We ran DFT (PBEsol) on LiIrGa2 (Fm-3m) (at 12 GPa) and found that its lowest optical phonon frequency at Γ (imaginary shown as negative) is 183.1 1/cm, its orientation-averaged linear thermal expansion coefficient α_L(300 K) is 8.407 10⁻⁶/K, its overall Grueneisen parameter (T = 300 K) is 1.687, its C_p at 300 K is 90.96 J/(mol K) and its entropy at 298.15 K is 120.36 J/(mol K). As measured, NbFeSb (F-43m) at ambient pressure has a linear thermal expansion coefficient of 8 10⁻⁶/K (powder, 300 to 1073 K, high-temperature XRD in He). We ran DFT (PBEsol) on NbFeSb (F-43m) (at 12 GPa) and found that its lowest optical phonon frequency at Γ (imaginary shown as negative) is 235.3 1/cm, its orientation-averaged linear thermal expansion coefficient α_L(300 K) is 4.903 10⁻⁶/K, its overall Grueneisen parameter (T = 300 K) is 1.501, its C_p at 300 K is 67.68 J/(mol K) and its entropy at 298.15 K is 77.46 J/(mol K). We ran PBEsol, harmonic on Ra2AcTaO6 (C2/m) and found that its ω_upper/ω_lower for the first phonon band gap (PBEsol, 1 if none) is 1.14, its phonon zero-point energy (ZPE) with the PBEsol functional is 45.3 meV/atom and its vibrational entropy at 298 K (PBEsol) is 311 J/(mol K). We ran r2SCAN+rVV10, harmonic on CsCdScSe3 (Cmcm) and found that its edge wavenumber ratio ν_high/ν_low for the first gap in the r2SCAN lattice vibration spectrum (1 in the absence of a gap) is 1, its zero-point energy (r2SCAN) is 22.9 meV/atom and its r2SCAN vibrational entropy at 298 K is 253.8 J/(mol K). We ran DFT (PBEsol) on chalcopyrite MgGeAs2 and found that its lowest optical phonon frequency at Γ (imaginary shown as negative) is 62.50 1/cm, its orientation-averaged linear thermal expansion coefficient α_L(300 K) is 3.513 10⁻⁶/K, its overall Grueneisen parameter (T = 300 K) is 0.385, its C_p at 300 K is 92.40 J/(mol K) and its entropy at 298.15 K is 133.36 J/(mol K). When ThAu2Ga2 (I4/mmm) (element: Au) is calculated with PBEsol, harmonic, the ω_upper/ω_lower for the first phonon band gap (PBEsol, 1 if none) is 1.12, the phonon zero-point energy (ZPE) with the PBEsol functional is 20.6 meV/atom, the vibrational entropy at 298 K (PBEsol) is 227.0 J/(mol K), the Au-projected mean phonon frequency from PBEsol is 89 1/cm, the gold mean force constant ⟨F⟩ calculated with PBEsol is 129 N/m and the Au RMS thermal displacement per Cartesian direction at 0 K from PBEsol is 0.038 Å. We ran a learned potential, harmonic, at constant volume, on a structure that the potential relaxed and DFT didn't on GdIrH6 (F-43m) (element: H) and found that its constant-volume heat capacity C_V at 298 K (MLIP, harmonic approximation) is 84.8 J/(mol K). We ran PBEsol, quasi-harmonic to first order, at constant pressure, with the electrons' part, if any on Co2BeSi (Fm-3m) and found that its isobaric heat capacity C_p at 300 K (PBEsol) is 83.6 J/(mol K). When pyrite-type NiAs2 (Pa-3) is calculated with PET-OMAD-S (machine-learned potential), the lowest optical phonon frequency at Γ (imaginary shown as negative) is 96.89 1/cm, the orientation-averaged linear thermal expansion coefficient α_L(300 K) is 8.789 10⁻⁶/K, the overall Grueneisen parameter (T = 300 K) is 1.311, the C_p at 300 K is 70.05 J/(mol K) and the entropy at 298.15 K is 89.10 J/(mol K). When L12 Pt3Sn (at 12 GPa) is calculated with PET-OMAD-S (machine-learned potential), the lowest optical phonon frequency at Γ (imaginary shown as negative) is 111.0 1/cm, the orientation-averaged linear thermal expansion coefficient α_L(300 K) is 10.15 10⁻⁶/K, the overall Grueneisen parameter (T = 300 K) is 3.208, the C_p at 300 K is 99.20 J/(mol K) and the entropy at 298.15 K is 157.92 J/(mol K). When Tl2ICl (Fm-3m) (temperature: 300) is calculated with PET-OMAD, anharmonic (SCPH), at 300 K (on a structure that the potential relaxed and DFT didn't), the SCPH atomic volume at 300 K using a machine learning interatomic potential is 32.86 Å³/atom and the vibrational entropy at 300 K from SCPH with a machine-learning potential is 244.8 J/(mol K). We ran a learned potential, harmonic, on a structure that the potential relaxed and DFT didn't on Cs2CN2HCl (Pnma) and found that its upper edge divided by lower edge of the lowest-frequency gap in the phonon spectrum computed with a machine-learning force field (1 without a gap) is 2.22, its zero-point vibrational energy (ZPVE) from a machine-learning interatomic potential is 95.8 meV/atom and its MLIP vibrational entropy S_vib at 298 K is 238.0 J/(mol K). We ran a learned potential, harmonic, at constant volume, on a structure that the potential relaxed and DFT didn't on Cs6PdAu4H18 (I4/mmm) and found that its constant-volume heat capacity C_V at 298 K (MLIP, harmonic approximation) is 415 J/(mol K). We ran r2SCAN+D4, harmonic on HfNbTe (P4/nmm) (at: X) and found that its edge wavenumber ratio ν_high/ν_low for the first gap in the r2SCAN lattice vibration spectrum (1 in the absence of a gap) is 1, its zero-point energy (r2SCAN) is 24.2 meV/atom, its r2SCAN vibrational entropy at 298 K is 116.4 J/(mol K), its harmonic vibrational heat capacity at 298 K calculated with r2SCAN is 72.3 J/(mol K) and its frequency ω of the lowest phonon branch at q = X with the r2SCAN functional (imaginary values reported as negative) is 76 1/cm. We ran PET-OMAD, harmonic (on a structure that the potential relaxed and DFT didn't) on YCuSe2 (P3m1) (element: Cu) and found that its upper edge divided by lower edge of the lowest-frequency gap in the phonon spectrum computed with a machine-learning force field (1 without a gap) is 1, its zero-point vibrational energy (ZPVE) from a machine-learning interatomic potential is 25.9 meV/atom, its MLIP vibrational entropy S_vib at 298 K is 150.4 J/(mol K), its constant-volume heat capacity C_V at 298 K (MLIP, harmonic approximation) is 95.6 J/(mol K), its MLIP-predicted mean copper phonon frequency is 124 1/cm and its rms displacement of Cu along one axis at 298 K from a machine-learned potential is 0.113 Å. When PtAl3 (P-6m2) is calculated with PET-OMAD-S (machine-learned potential), the entropy at 298.15 K is 122.80 J/(mol K).